First-principles data

FeTaTe₃ (space group P2₁/m), evaluated at temperature T = 300 K / r2SCAN+rVV10 / lattice thermal conductivity (a) 1.6 W/(m K) / lattice thermal conductivity (b) 7.5 W/(m K) / lattice thermal conductivity (c) 4.7 W/(m K)
Ni14IrCu (space group Amm2) / DFT (r2SCAN) / volume 10.9 Å³/atom
Fe2SiO4 (space group R-3) / r2SCAN+U (remark: without LO-TO splitting) / highest zone-center phonon 838 cm-1 [observed: Fe2SiO4 (Pnma): highest zone-centre phonon 947 cm⁻¹ (293 K, polarized Raman spectroscopy)]
(100) Y₂GaSi₂ surface (space group Immm), film thickness 4.0 Å / hybrid DFT (HSE06) (remark: doubtful: it includes the strain energy of another functional's geometry) / surface energy 1.25 J/m2
HfTi₃Fe₄Sb₄ (space group I4̄2m) / DFT (r2SCAN) / magnetic moment 0.33 μB/atom
SrNi₂GaSi (space group P4/nmm) / DFT (r2SCAN) / density 5.987 g/cm³ / mean distance to the nearest neighbour 2.547 Å / lattice constant a 4.138 Å / lattice constant c 9.811 Å / mean distance from Ni to its 4 nearest neighbours 2.407 Å
Ag2RuF8 (space group C2/m) / DFT (r2SCAN) / vibrational free energy (50 K) 45 meV/atom / vibrational free energy (100 K) 41 meV/atom / vibrational free energy (200 K) 22 meV/atom / vibrational free energy (298 K) -6 meV/atom / vibrational free energy (600 K) -130 meV/atom / vibrational free energy (1000 K) -353 meV/atom
Ti₄ZnGa₁₁ (space group P4mm) / DFT (r2SCAN) / mean Bader basin volume (Ti) 11.1 Å³ / mean Bader basin volume (Zn) 14.7 Å³ / mean Bader basin volume (Ga) 16.9 Å³
LuTiSn (space group P4/nmm) / DFT (r2SCAN) / formation energy -0.57 eV/atom
Ni₃In₂Te₂ (space group R3̄m) / DFT (r2SCAN) / mean Bader basin volume (Ni) 13.9 Å³ / mean Bader basin volume (In) 20.1 Å³ / mean Bader basin volume (Te) 26.2 Å³
CaBi₃O₆ (space group R3̄) / DFT (r2SCAN) / reflectance (450 nm) 15 % / reflectance (550 nm) 16 % / reflectance (633 nm) 15 % / reflectance (650 nm) 14 %
cubic CoSi (111)/trigonal CaO₂H₂ (0001) / r2SCAN+rVV10 (remark: this method failed a lab check: work of separation) / work of separation 0.60 J/m²
C₁₂H₁₂Br₂CdN₂ (space group C2/c) / r2SCAN+rVV10 / field gradient Vzz (N) -7.57 ×10²¹ V/m² / field gradient's asymmetry (N) 0.16 / quadrupole coupling size (N) 3.74 MHz / highest NQR line (N) 2.96 MHz / field gradient Vzz (Cd) 9.53 ×10²¹ V/m² / field gradient's asymmetry (Cd) 0.43
YAl₃N₄ (space group Cm), V_N, Wyckoff position 2a (0.57, 0, 0.27) / r2SCAN with HSE06 band edges (remark: further charges may be stable) / emission width at 300 K (electron capture at charge +2) 0.55 eV
Y2IrGe2 (space group P4/mbm) / DFT (r2SCAN) (remark: elastically unstable) / elastic constant (C11) 83.8 GPa / elastic constant (C12) 211 GPa / elastic constant (C13) 74.2 GPa / elastic constant (C33) 207 GPa / elastic constant (C44) 75.5 GPa / elastic constant (C66) 93.1 GPa
La6CoIn2 (space group C2/m) / DFT (r2SCAN) / interband ε2 (0.5 eV) 62 / interband ε2 (0.75 eV) 41 / interband ε2 (1 eV) 37 / interband ε2 (1.25 eV) 33 / interband ε2 (1.5 eV) 29 / interband ε2 (2 eV) 19
PdBi2 (space group I4/mmm) / r2SCAN+rVV10 / highest phonon frequency 112 cm-1 / mean phonon frequency 70 cm-1 / Debye temperature of the mean phonon frequency 135 K / widest phonon gap 0 cm-1 / zero point energy 13.1 meV/atom / isochoric specific heat at 298 K 0.141 J/(g K) [observed: Debye temperature 138 K (tetragonal beta phase, single crystal, calorimetric, relaxation calorimetry)]
SnS2 on MgAl2S4 / r2SCAN+rVV10 with HSE06 band edges / electron barrier from the lower sheet into the upper -2.00 eV
La₀.₄₆Hf₀.₃₇Zr₀.₁₇O₁.₇₇ glass / r2SCAN+rVV10 (remark: a learned potential made the glass) / electronic dielectric constant 4.37 / static dielectric constant 24.6
La₂Au₃Ga₄Al (space group P4̄m2) / DFT (r2SCAN) / resistivity times mean free path along worst axis 30.3 ×10⁻¹⁶ Ω m²
wurtzite gallium mononitride (space group P6₃mc), In_Ga–Gaᵢ center / hybrid DFT (HSE06) (remark: the host may rearrange around In_Ga–Ga_i(-1); shallow levels aren't counted) / lowest stable charge -1 e
heidornite (Na₂Ca₃B₅O₈(SO₄)₂(OH)₂Cl), F_O, Wyckoff position 8f (0.15, 0.14, 0.27), at the chemical potential limit most favorable to the defect / r2SCAN with HSE06 band edges / formation energy with Fermi level at valence band top (charge +1) -1.63 eV / formation energy with Fermi level at valence band top (charge -1) 8.68 eV
Mn₃FeCr₂(PO₄)₆ (space group P1) / r2SCAN+U / elastic constant (C11) 236 GPa / elastic constant (C12) 115 GPa / elastic constant (C13) 114 GPa / elastic constant (C22) 235 GPa / elastic constant (C23) 117 GPa / elastic constant (C33) 232 GPa
Zr6Ti12O (space group R-3m) / DFT (r2SCAN) / density 5.37 g/cm³ / energy above competing phases 70 meV/atom / cohesive energy 5.16 eV/atom / states at Fermi level 0.88 per eV per atom